Within PBEsol+DMFT, NiSe<sub>2</sub> (#164) (+1.2% isotropic strain within the (0001) plane) is found to have an electronic heat capacity coefficient γ of 3.615 mJ/(mol K²). In experiments on unstrained NiSe2 (Pa-3), the Sommerfeld coefficient is 8.49 mJ/(mol K²) (by heat capacity). TaZnRhAl (#216) was studied in PBEsol+DMFT, where its electronic heat capacity coefficient γ equals 5.972 mJ/(mol K²). NbSi<sub>4</sub>C<sub>5</sub> (#156) was studied in PBEsol+DMFT, where its electronic heat capacity coefficient γ equals 9.61 mJ/(mol K²). Within PBEsol+DMFT, V<sub>3</sub>FeCo<sub>4</sub> (#139) is found to have an electronic heat capacity coefficient γ of 30.512 mJ/(mol K²). TaFeNiGa (#119) was studied in PBEsol+DMFT, where its electronic heat capacity coefficient γ equals 16.268 mJ/(mol K²). Within PBEsol+DMFT, Ti3Se4Te2 (P3m1) (at 3 GPa) is found to have an electronic heat capacity coefficient γ of 9.657 mJ/(mol K²). Within PBEsol+DMFT, the (100) surface of Ta4W3Mo4 (C2/m) (14.3 Å film) is found to have an electronic heat capacity coefficient γ of 18.80 mJ/(mol K²). Within PBEsol+DMFT, Y<sub>2</sub>MnZnC (#123) is found to have an electronic heat capacity coefficient γ of 45.370 mJ/(mol K²). FeReAu<sub>2</sub>Ga<sub>4</sub> (#10) (2/2 superlattice) was studied in PBEsol+DMFT, where its electronic heat capacity coefficient γ equals 19.344 mJ/(mol K²). Within PBEsol+DMFT, Rh2In2Sn (P-3m1) (-3% biaxial strain in the (0001) plane) is found to have an electronic heat capacity coefficient γ of 4.725 mJ/(mol K²). Within PBEsol+DMFT, V<sub>2</sub>SnPt<sub>2</sub>S<sub>10</sub> (#8) is found to have an electronic heat capacity coefficient γ of 55.72 mJ/(mol K²). TaMoS<sub>3</sub>Te (#156) was studied in PBEsol+DMFT, where its electronic heat capacity coefficient γ equals 15.150 mJ/(mol K²). TaMo<sub>2</sub>WN<sub>2</sub> (#99) was studied in PBEsol+DMFT, where its electronic heat capacity coefficient γ equals 5.640 mJ/(mol K²). Within PBEsol+DMFT, TiTa<sub>3</sub>Si<sub>2</sub> (#42) ((001) plane strained biaxially by +1.5%, remaining dimensions unchanged) is found to have an electronic heat capacity coefficient γ of 9.600 mJ/(mol K²). Within PBEsol+DMFT, Co5In2Ni (R3m) is found to have an electronic heat capacity coefficient γ of 140.48 mJ/(mol K²). Within PBEsol+DMFT, PdMn8 (I4/mmm) (on the lattice of PdNi8) is found to have an electronic heat capacity coefficient γ of 49.140 mJ/(mol K²). Co2AgNi5 (P2) (+1.5% biaxial strain in the (001) plane, other dimensions held) was studied in PBEsol+DMFT, where its electronic heat capacity coefficient γ equals 240.00 mJ/(mol K²). HfTaNbIr (#216) was studied in PBEsol+DMFT, where its electronic heat capacity coefficient γ equals 8.820 mJ/(mol K²). WMo<sub>2</sub>O<sub>8</sub> (#164) (-1.5% isotropic strain within the (0001) plane) was studied in PBEsol+DMFT, where its electronic heat capacity coefficient γ equals 7.21 mJ/(mol K²). Fe3Sn4 (C2/m) (at 1.5 GPa) was studied in PBEsol+DMFT, where its electronic heat capacity coefficient γ equals 93.87 mJ/(mol K²). Co<sub>6</sub>Ag (#12) was studied in PBEsol+DMFT, where its electronic heat capacity coefficient γ equals 137.97 mJ/(mol K²). Within PBEsol+DMFT, Sc<sub>2</sub>HfNiCu<sub>2</sub>Al<sub>3</sub> (#38) is found to have an electronic heat capacity coefficient γ of 12.762 mJ/(mol K²). Within PBEsol+DMFT, Sc<sub>2</sub>Ru<sub>3</sub>Co (#166) is found to have an electronic heat capacity coefficient γ of 19.038 mJ/(mol K²). Within PBEsol+DMFT, a (111)-oriented film of TiAl<sub>3</sub> (thickness ~11 Å, Ir replacing the outermost Al atoms) is found to have an electronic heat capacity coefficient γ of 7.828 mJ/(mol K²). Within PBEsol+DMFT, Ti<sub>3</sub>Nb(010) (#38) (4.7 Å thin film) is found to have an electronic heat capacity coefficient γ of 23.836 mJ/(mol K²). Within PBEsol+DMFT, TaCo<sub>2</sub> (#227) (under uniaxial strain of -4.5% in the [111] direction) is found to have an electronic heat capacity coefficient γ of 17.709 mJ/(mol K²). B20 NiSi (#198) was studied in PBEsol+DMFT, where its electronic heat capacity coefficient γ equals 1.434 mJ/(mol K²). Experimentally, NiSi (Pnma) has a Sommerfeld coefficient of 1.73 mJ/(mol K²). h-TiAl<sub>2</sub> (sheared by +6.75% between the [100] and [001] axes) was studied in PBEsol+DMFT, where its electronic heat capacity coefficient γ equals 3.297 mJ/(mol K²). Within PBEsol+DMFT, NiCuPb<sub>2</sub> (#164) is found to have an electronic heat capacity coefficient γ of 5.584 mJ/(mol K²). Within PBEsol+DMFT, Ti<sub>3</sub>Si (#225) is found to have an electronic heat capacity coefficient γ of 32.696 mJ/(mol K²). Within PBEsol+DMFT, VMoP<sub>2</sub> (#44) is found to have an electronic heat capacity coefficient γ of 5.952 mJ/(mol K²). WFe<sub>2</sub>Ni (#123) (+1.6% isotropic strain within the (001) plane) was studied in PBEsol+DMFT, where its electronic heat capacity coefficient γ equals 15.276 mJ/(mol K²).